compound; symmetry; system; theory; result; measured
Ba3LaRh2O9; P-3m1; -; r2SCAN; site moments (Rh) 0.73 μB; -
CaRuPtSi2; No. 119; -; TM; density of states within about 0.2 eV of the Fermi level 0.317 states/eV per atom; -
B2O3; No. 11; -; r2SCAN; volume 7.1 Å³ per atom; B2O3 (P3121): volume 9.05 Å³/atom (diffraction)
Tl3VO4; Imm2; -; r2SCAN; "hole Frohlich coupling 3.12; hole polaron binding 105 meV; hole polaron mass 2.0 m_e; mean longitudinal polar phonon 32 meV"; -
Mn3Rh4Si; No. 139; -; r2SCAN; "field gradient Vzz (Rh) 0.50 ×10²¹ V/m²; field gradient's asymmetry (Rh) 0.91; field gradient Vzz (Si) 0.16 ×10²¹ V/m²; field gradient's asymmetry (Si) 0.00"; -
ordered MgTe0.75Se0.25; No. 115; n-type carriers; r²SCAN + SOC; "highest power factor over relaxation time (with a coefficient of at least 100 microvolt per K, 600 K) 5.7 ×10¹⁰ W/(m K² s); highest power factor over relaxation time (with a coefficient of at least 100 microvolt per K, 900 K) 17 ×10¹⁰ W/(m K² s)"; -
Lu2Si2O7; No. 14; (011)-oriented surface, top layer O, then Lu, O and O; r2SCAN; "filled surface states above valence top 0.56 eV; empty surface states below conduction bottom 0.32 eV; tensile surface stress averaged over directions 1.1 N/m"; -
Ag2ZnGa5; No. 12; -; r2SCAN; "plasma frequency 7.99 eV; rms Fermi velocity 11.7 ×10⁵ m/s; resistivity times mean free path 9.58 ×10⁻¹⁶ Ω m²; lowest plasma frequency 7.44 eV; highest plasma frequency 8.61 eV; resistivity times mean free path along best axis 8.39 ×10⁻¹⁶ Ω m²"; -